UCo2P2 in P4/nmm by r²SCAN -> ρ × λ (worst axis) 149 ×10⁻¹⁶ Ω m²
monoclinic Ag₂CdGeSe₂Te₂ in C2, conduction electrons by HSE06 + spin-orbit coupling -> max. power factor/τ (T = 300 K) 3.0 ×10¹⁰ W/(m K² s), max. power factor/τ (T = 600 K) 9.7 ×10¹⁰ W/(m K² s), max. power factor/τ (T = 900 K) 19 ×10¹⁰ W/(m K² s)
trigonal AlInO₆W in P3̄1c by BEEF-vdW -> formation energy -2.24 eV/atom
triclinic Ag₂AlF₆Pd in P1̄ by r²SCAN -> max. atomic-sphere spin moment m_s 0.81 Bohr magnetons
orthorhombic Ca₂CdO₃ in Immm by r²SCAN -> lowest zone-center optical phonon frequency (negative if imaginary) 123.5 cm^-1, mean phonon thermal conductivity κ_ph at a temperature of 300 K 11.16 W m⁻¹ K⁻¹, average lattice thermal conductivity of the isotopically pure crystal at 300 K 11.30 W m⁻¹ K⁻¹
SnGeSi2 in I-42d, at 300 K by r²SCAN -> frequency at 50% cumulative lattice thermal conductivity for 100 nm grains 84 cm^-1, frequency at 90% cumulative lattice thermal conductivity for 100 nm grains 140 cm^-1
C15 Al₂Ca by r2SCAN+rVV10 -> isotropic modulus of rigidity 46.3 GPa, Young's modulus (isotropic average) 111 GPa, isotropic transverse contraction ratio 0.200, elastic modulus C11 125 GPa, elastic modulus C12 30.0 GPa, elastic modulus C13 30.0 GPa; vs experimental value: Young's modulus = 85.5 GPa (nanoindentation), C11 = 97 GPa
I4/mmm Cs2HgO2(001) on P-4m2 AlInAs2(100) [zincblende (110)] by r2SCAN+rVV10 -> work of interfacial separation 0.19 J m⁻², shortest interatomic distance across the interface 3.77 angstrom, interfacial dipole -1.63 eV